Calculated properties

- Ti2N (R-3m): r2SCAN first-neighbor distance r(Ti–N) 2.07 Å
- KAu4Sn2 (I-4c2): r2SCAN width of the hyperbolic region 0.00 eV, average interband contribution to Im(ε) in the 800–2500 nm range 21
- CoPt5 (P4/mmm): r2SCAN unscreened intraband plasma energy 6.91 eV, smallest principal value of unscreened ħω_p 5.39 eV, localised surface plasmon Q factor (−ε1/ε2) for 633 nm light 0.79, solar absorptivity of the opaque material 24 %, daylight transmittance of a 10 nm film 17 %, width of the hyperbolic region 0.00 eV
- Sc2CoIr3Si4 (P-4m2): r2SCAN formation energy from the elements -0.9 eV per atom
- InGeTe3 (R-3), temperature: 300: r2SCAN+rVV10 c-axis κ_lat at 300 K from first-principles Boltzmann transport (r²SCAN) 0.72 W m⁻¹ K⁻¹; vs experimental value: thermal conductivity = 0.75 W/(m K) (polycrystal, 95% dense, 295 K, laser flash)
- MnC10O2N8H8 (P-1): r2SCAN+rVV10 shifted to the HSE06 gap calculated onset energy in excess of the band gap Eg 0.01 eV, direct absorption edge (α = 10 μm⁻¹) 2.62 eV, direct-transition absorption coefficient α(589 nm) 0.00 per μm, ideal PCE at 0.5 μm absorber thickness (direct transitions only) 7.5 %
- Hg0.4375Mg0.5625Se/MgS0.0625Se0.9375 on InP(001): HSE06+SOC conduction band offset of the second layer with respect to the first layer 1.236 eV, valence band offset of the first layer with respect to the second layer 0.773 eV, calculated band gap of the first layer 1.535 eV, calculated band gap of the second layer 3.544 eV
- CdSn2F6 (P-1): r2SCAN+rVV10 fluorine 2p occupation number per atom 5.7, band center ε_2p − E_VBM of occupied F states -4.15 eV
- tetragonal MnIr(101) deposited on cubic Fe4N(111): r2SCAN+rVV10 W_sep 4.83 J m-2, shortest interatomic distance across the interface 2.51 Å, contact potential 0.238 eV
- molybdenum sulfoselenide (P-6m2), at 600 K: r2SCAN+rVV10 a-axis κph within one 100 nm crystallite 20 W m⁻¹ K⁻¹, b-axis lattice thermal conductivity of a single 100 nm grain 20 W m⁻¹ K⁻¹, lattice contribution to the thermal conductivity along c within one grain of size 100 nm 0.33 W m⁻¹ K⁻¹
- BaSr2As4 (Fdd2): HSE06+SOC intrinsic Seebeck coefficient along the a axis at 600 K -648 uV/K, intrinsic Seebeck coefficient along the a axis at 900 K -443 uV/K, Sb (undoped, 600 K) -572 uV/K, Sb (undoped, 900 K) -472 uV/K, Seebeck coefficient Sc of the undoped material at 600 K -125 uV/K, Seebeck coefficient Sc of the undoped material at 900 K -227 uV/K
- (101) NbNi4Al5 surface (P4/mmm), 8.4 Å film: r2SCAN+rVV10 average DOS within approximately ±0.2 eV of the Fermi level 0.560 states/eV per atom